[HSE06@PBE] Sr2NBr in R-3m: calculated band gap = 3.1 eV
[r2SCAN+rVV10] Nb2Cr2CN in P21/m, (010) surface, 7.6 Å film (remark: doubtful): calculated band gap = 0.0 eV
[LDA] Sr2ZrRuO6 in I4/m: net magnetic moment μ = 0.2 Bohr magnetons per atom
[r2SCAN] Pd2Ga in Pnma, No. 62: volume per atom = 15 Å³/atom [lab value: volume = 14.54 Å³/atom (diffraction)]
[SevenNet-l3i5 (machine-learned potential)] breithauptite (NiSb) in P63/mmc, No. 194, +3% [0001] uniaxial strain, lateral dimensions fixed (remark: without LO-TO splitting): top zone-centre optical mode = 202 cm-1
[PBE] CsPrCdTe3 in Cmcm, No. 63: volume per atom = 41 Å³/atom [lab value: volume = 38.59 Å³/atom (293 K, diffraction)]
[r2SCAN] AlB2-type TiB2 in P6/mmm, -1.5% biaxial strain in the (0001) plane: ab-plane electron-phonon resistivity at 300 K = 5.260 μΩ·cm, c-axis resistivity due to electron-phonon scattering at 300 K = 6.566 μΩ·cm, dimensionless electron–phonon coupling λ_el-ph = 0.107, 300 K electron mean free path = 42.92 nm [lab value: unstrained TiB2 (P6/mmm): resistivity = 6.6 μΩ cm (single crystal, 298 K, four-point ac impedance), resistivity = 6.5 μΩ cm (single crystal, along c, 293 K)]
[PBEsol, from the optical spectrum] Y3ZnC in Cmcm, No. 63, wavelength: 532, thickness: 10: Drude plasma frequency = 2.37 eV
[r2SCAN] pyrite-type PtSb2 in Pa-3, No. 205: D_calc = 10.59 g/cm^3, energy above the convex hull of competing phases = -183 meV per atom, cohesive energy = 4.12 eV/atom [lab value: density = 10.964 g/cm³ (300 K)]
[PET-OMAD-S (machine-learned potential)] clausthalite (PbSe): volume per atom = 28 Å³/atom [lab value: volume = 28.67 Å³/atom (298 K, diffraction)]
[vdW-DF-cx] NaGeBr3 in R-3, No. 148: D_calc = 3.71 g/cm^3, energy above the convex hull of competing phases = 25 meV per atom
[PBE] hcp Mg in P63/mmc, No. 194, under biaxial strain of +1.5% in the (10-10) plane (remark: doubtful): Fermi velocity averaged over the Fermi surface = 9.642 10⁵ m/s, ΔE vs. the undeformed cell = 0.648 meV per atom
[r2SCAN] ZrSnW2S6 in P63/m, No. 176: calculated E_g^dir = 0.51 eV
[PBE+D4] NaTl-type LiZn in Fd-3m, No. 227: calculated band gap = 0.0 eV
[HSE06@PBE] zinc-blende ZnS in F-43m, +3% uniaxial strain along [001], other dimensions held: calculated E_g (direct) = 3.205 eV [lab value: unstrained ZnS (sphalerite, F-43m): band gap = 3.54 eV (298 K)]
[HSEsol] ZrSeTe, atomically thin sheet, double layer, 180° relative rotation, Te facing a hollow of the other layer: calculated E_g (direct) = 0.976 eV
[HSE06@PBE] NaLi5S3 in Imm2: calculated band gap = 4.4 eV
[PBE] hcp Rh in P63/mmc, (10-12) surface: surface formation energy = 2.3 J m-2
[PBE] GdScGe in I4/mmm: D_calc = 6.39 g/cm^3, energy above the convex hull of competing phases = -21 meV per atom, cohesive energy = 4.59 eV/atom, density of states at the Fermi energy = 0.70 per eV per atom
[HSE06] Rb2Mg2AsP in Amm2, No. 38: calculated E_g^dir = 1.73 eV
[PBE] MoReSe3S, atomically thin sheet: calculated band gap = 0.0 eV
[r2SCAN] KCaPt4Si2 in P4/mmm, No. 123: net magnetic moment μ = 0.0 Bohr magnetons per atom
[r2SCAN] K2La2Ti3O10 in I4/mmm, No. 139: D_calc = 4.89 g/cm^3, cohesive energy = 6.38 eV/atom
[PBE] Li5Hg2Bi5 in P4mm, No. 99: D_calc = 8.37 g/cm^3, energy above the convex hull of competing phases = 19 meV per atom, cohesive energy = 2.06 eV/atom, density of states at the Fermi energy = 0.32 per eV per atom
[HSE06+D3] Mn4AsBr5 in C2/m, No. 12: maximum local moment m_max = 4.45 μ_B, net magnetization = 0.00 T, E(lowest non-FM order) − E(FM) = -69 meV per magnetic atom
[PBEsol] Rb2PtC2 in P-3m1, -1.5% biaxial strain in the (0001) plane: calculated band gap = 1.1 eV
[r2SCAN+rVV10] CsAgMg2Te3 in Ama2, No. 40: formation enthalpy = -0.9 eV/atom
[r2SCAN] Ba3CuZnSb3 in R3, No. 146: calculated Kane energy E_P of the lowest direct interband transition = 0.21 eV
[r2SCAN] MnInO3 in Cc, No. 9: maximum local moment m_max = 3.35 μ_B, net magnetization = 0.83 T, abs((N_↑ − N_↓)/(N_↑ + N_↓)) at E_F = 100 %, E(lowest non-FM order) − E(FM) = 14.2 meV per magnetic atom [lab value: MnInO3 (P63cm): ordered moment = 3.25 μB (for Mn, at 1.5 K, by neutron diffraction, on a powder)]
[PBE] wurtzite BN, at 16 GPa: bulk modulus B_0 = 429 GPa [lab value: BN (wurtzite, P63mc) at ambient pressure: bulk modulus = 400 GPa (300 K)]
[r2SCAN] RbMnCrS2 in Cmme: net magnetic moment μ = 0.0 Bohr magnetons per atom
[PBE] Ga2AlNAs2 in I-4m2, No. 119, under biaxial strain of -1% in the (001) plane: volume per atom = 19 Å³/atom